Simulation summary

[r²SCAN] SrLa3Fe (Pm-3m): D_calc = 5.07 g cm⁻³
[r2SCAN0] IrPTe (Pca21), using the IrAsTe cell parameters: calculated band gap Eg = 2.2 eV
[PBEsol] Ir3InB (Pm-3m): density of states within about 0.4 eV of the Fermi energy = 0.402 states/eV per atom
[r2SCAN+U] SrMnO3 (Pm-3m): me* = 0.40 m₀
[r²SCAN] GaSb, Zr migration by the interstitial mechanism, zinc-blende, charge +1, unpaired electrons: 3 (remark: If the spin changes on the way, to 1 unpaired electrons, the barrier in r2SCAN could be as low as 1.47 eV): barrier to long-range migration in 3D = 1.91 eV
[MACE-MPA-0 (machine-learned potential)] TaVN (P4/nmm): cell volume per atom = 12 A^3/atom
[r²SCAN] YAu8Al2 (C2/m): G = 20.3 GPa, Young's modulus = 57.6 GPa, lateral contraction ratio ν = 0.42, D_calc = 14.3 g cm⁻³, bulk modulus under hydrostatic loading = 115 GPa
[PBEsol] NbZr2Zn3 (P4/mmm) (remark: without LO-TO splitting): highest-frequency Γ mode without LO–TO splitting = 211 1/cm
[r²SCAN] C36 ThMg2 (P63/mmc): cell volume per atom = 26 A^3/atom [experiment: ThMg2 (Fd-3m): volume = 26.23 Å³/atom (diffraction)]
[HSE06] Ge7Si9 (Pm), aluminum substituting for germanium (Al(Ge)), 1a (0.63, 0, 0.63): (0/-) defect level above the top of the valence band = 0.02 eV, (0/-) defect level below the bottom of the conduction band = 0.97 eV
[r²SCAN] BaHo2PdO5 (P4/mbm): Ba-projected mean phonon frequency = 104 1/cm, Ho-projected mean phonon frequency = 136 1/cm, Pd-projected mean phonon frequency = 217 1/cm, O-projected mean phonon frequency = 388 1/cm
[r²SCAN] LiTaO3 (Cmcm): cell volume per atom = 11 A^3/atom [experiment: LiTaO3 (R3c): volume = 10.57 Å³/atom (293 K, diffraction)]